DFT results

Q: What does r²SCAN give for Ba5Si2Te (I4/mcm, no. 140)?
A: The electron occupation of the 5p subshell per barium atom is 6.0, the normalized first moment of the occupied Ba 5p projected density of states about EF is -14.66 eV, the electron occupation of the 3p subshell per silicon atom is 4.0, the normalized first moment of the occupied Si 3p projected density of states about EF is -1.78 eV, the electron occupation of the 5s subshell per tellurium atom is 1.9 and the normalized first moment of the occupied Te 5s projected density of states about EF is -12.08 eV.

Q: What does r2SCAN with HSE06 band edges give for O_{i} in Ca2PdO4 (Pbam, no. 55) (remark: further charges may be stable)?
A: The unpaired electron count at charge 0 is 0.00 and the unpaired electron count at charge -1 is 1.

Task: estimate the r²SCAN result for U2Ni21B6 (Fm-3m, no. 225).
Answer: saturation magnetic polarisation Js 0.029 T and spin polarisation P(EF) 7 %

Q: What does r²SCAN give for La6PdAu (I4/mmm, no. 139)?
A: The mean atomic volume is 30 Å^3/atom.

Q: What does r2SCAN+rVV10 give for Ca2GaSbP (P2_1/m, no. 11)?
A: The 450 nm reflectance is 36 %, the 550 nm reflectance is 34 %, the 633 nm reflectance is 35 % and the 650 nm reflectance is 35 %.

Q: What does r2SCAN+U give for the (010) surface of SrNi2(PO4)2 (P-1) (ending in NiO over O, O, P and O)?
A: The E_surf is 0.8 J m⁻².

Q: What does rev-vdW-DF2 give for hafnium diselenide (HfSe2) (P6_3/mmc, no. 194)?
A: The D(E) averaged from about 0.2 eV below to about 0.2 eV above EF is 0.177 states/eV per atom, the Hill shear modulus is 17.54 GPa, the modulus of elasticity (Hill average) is 45.47 GPa, the structural energy difference relative to the Pnma form is -22.91 meV per atom and the Poisson's ratio (Hill) is 0.296.

Task: estimate the r²SCAN result for Fe2IrPd2Pt2 (C2/m).
Answer: 11 component of the elastic stiffness tensor in Voigt notation 325 GPa, 12 component of the elastic stiffness tensor in Voigt notation 192 GPa, 13 component of the elastic stiffness tensor in Voigt notation 145 GPa, 22 component of the elastic stiffness tensor in Voigt notation 281 GPa, 23 component of the elastic stiffness tensor in Voigt notation 184 GPa and 33 component of the elastic stiffness tensor in Voigt notation 323 GPa

Task: estimate the r²SCAN result for Sc3Ti (P6_3/mmc, no. 194).
Answer: mean atomic volume 23 Å^3/atom

Task: estimate the Meep, on r2SCAN with the gap of HSE06 result for K4Hf5O12 (P-3m1, no. 164).
Answer: extinction ratio of the wire-grid polariser at a wavelength of 193 nm 11.4 dB and transmission of the wire grid at 193 nm 47 %

Q: What does HSE06 give for CsCuRuF6 (C2/c, no. 15)?
A: The max abs(m) in Cu atomic spheres is 0.83 μB and the max abs(m) in Ru atomic spheres is 0.65 μB.

Q: What does r²SCAN give for RbErP2O7 (P2_1/c, no. 14)?
A: The hole mass 7° off the ab-plane normal is 6.2 m0, the hole eff. mass (b direction) is 9.2 m0 and the mh* (7° from a) is 27 m0.

Task: estimate the r2SCAN + spin-orbit coupling result for Cs2PtC2 (P-3m1, no. 164) (remark: The undoped crystal's own electrons and holes change the coefficient by 10 μV/K or more up to 10¹⁸ per cm³ at 900 K, and the second set's often at heavier doping and lower temperature too. Those values hang on the gap, and on giving electrons and holes the same relaxation time. r2SCAN usually makes a gap too narrow. HSE06 gives these bands a gap of 1.53 eV).
Answer: electrical conductivity per relaxation time σ/τ of the undoped material at 600 K 0.0014 ×10¹⁸ per Ω m s and electrical conductivity per relaxation time σ/τ of the undoped material at 900 K 0.055 ×10¹⁸ per Ω m s

Measurements on ScNi2Sn (Fm-3m) find a volume of 15.10 Å³/atom (diffraction).
Q: What does r²SCAN give for Heusler ScNi2Sn?
A: The mean atomic volume is 15 Å^3/atom.

Q: What does r²SCAN give for Cs2Cd(SeO3)2 (R-3m)?
A: The bulk modulus K is 43 GPa.

Task: estimate the r2SCAN+rVV10 with HSE06 band edges result for the TiRu(111)/Ag2BaS2(0001) interface (remark: this method failed a lab check: a barrier's change between two metals on one substrate).
Answer: φBn 0.04 eV and φBp 1.95 eV

Q: What does r2SCAN+rVV10 give for Rb2OsBr4F2 (C2/m)?
A: The closest Os–F contact distance is 1.91 Å, the closest Os–Br contact distance is 2.51 Å and the closest Rb–F contact distance is 2.91 Å.

Task: estimate the r2SCAN+rVV10 with HSE06 band edges result for the Ag(111)/K2Te(111) interface (remark: this method failed a lab check: a barrier's change between two metals on one substrate).
Answer: φBn 0.922 eV and φBp 1.86 eV

Task: estimate the r2SCAN+U, scaled to measurement result for Mg6Zn5In2Sb2O18F2 (I-4, no. 82) (ion: Mn2+).
Answer: Mn²⁺ emission energy (r2SCAN+U) 2.64 eV

Q: What does r2SCAN with HSE06 band edges give for H_{i} in AgCuHgGeS4 (I-4, no. 82) (growth conditions giving the lowest defect formation energy)?
A: The E_f(q = +1, EF = E_VBM) is 0.53 eV, the E_f(q = 0, EF = E_VBM) is 1.56 eV and the E_f(q = -1, EF = E_VBM) is 3.12 eV.

Task: estimate the HSE06 result for auric oxide (Au2O3) (Fdd2, no. 43).
Answer: computed direct band gap 2.82 eV

Task: estimate the r2SCAN+rVV10 with HSE06 band edges result for Pt(111) on BeAl2O4(101) (olivine structure).
Answer: φBn 5.23 eV

Task: estimate the PET-OMat-S (machine-learned potential) result for Ti5Mo3 (Pmm2, no. 25).
Answer: lowest ω_opt(Γ) (< 0 if imaginary) 109.0 cm-1

Q: What does EAM (force field) give for Mg2Pb3 (R-3m, no. 166) (shear strain of +2.4% between the [0001] and [11-20] directions) (remark: doubtful: it relaxed to a cell whose proportions differ from the given one's by over 8%)?
A: The lowest ω_opt(Γ) (< 0 if imaginary) is 22.22 cm-1.